- MgV2O4 (Cmcm): PBEsol+DMFT Sommerfeld coefficient γ 92.54 mJ/(mol K²)
- hexagonal Ni₃Ge₂ (#187): r2SCAN, harmonic upper-to-lower edge frequency ratio of the lowest phonon band gap (r2SCAN, 1 if no gap) 1, zero-point energy (ZPE) calculated with r2SCAN 32.9 meV atom⁻¹, vibrational contribution to the entropy at 298 K using the r²SCAN functional 164.5 J/(mol K)
- AuSn (Cmcm): r2SCAN hull distance 53 meV atom⁻¹, cohesive energy Ec 3.42 eV/atom, DOS at the Fermi level 0.43 per eV per atom, band value of the electronic specific heat coefficient 2.04 mJ/(mol K²), calculated density 11.84 g/cm³, spin-orbit-corrected formation energy per atom -0.075 eV/atom; vs measured: AuSn (P63/mmc): formation enthalpy = -30.5 kJ/mol (at 273 K, by metal solution calorimetry); AuSn (δ, NiAs type, P63/mmc): density = 11.74 g/cm³
- rhombohedral In₄MnCaO₈ (#160): r2SCAN+U hull distance 54 meV atom⁻¹, DOS at the Fermi level 0.04 per eV per atom, band value of the electronic specific heat coefficient 1.3 mJ/(mol K²), calculated density 5.90 g/cm³
- tetragonal AlMn₆Si (#123): r2SCAN hull distance 48 meV atom⁻¹, cohesive energy Ec 3.64 eV/atom, DOS at the Fermi level 0.46 per eV per atom, band value of the electronic specific heat coefficient 8.72 mJ/(mol K²), calculated density 6.11 g/cm³
- Au2ZnIn (P21/m): r2SCAN hull distance 61 meV atom⁻¹, cohesive energy Ec 2.87 eV/atom, DOS at the Fermi level 0.33 per eV per atom, band value of the electronic specific heat coefficient 3.12 mJ/(mol K²), calculated density 12.66 g/cm³, spin-orbit-corrected formation energy per atom -0.200 eV/atom
- tetragonal Zn₂Ir₄TiGe (#123): r2SCAN hull distance 35 meV atom⁻¹, cohesive energy Ec 5.52 eV/atom, DOS at the Fermi level 0.26 per eV per atom, band value of the electronic specific heat coefficient 4.96 mJ/(mol K²), calculated density 15.26 g/cm³, spin-orbit-corrected formation energy per atom -0.498 eV/atom
- tetragonal InPd₁₄Cr (#123): r2SCAN hull distance 14 meV atom⁻¹, cohesive energy Ec 4.12 eV/atom, DOS at the Fermi level 1.28 per eV per atom, band value of the electronic specific heat coefficient 48.2 mJ/(mol K²), calculated density 11.36 g/cm³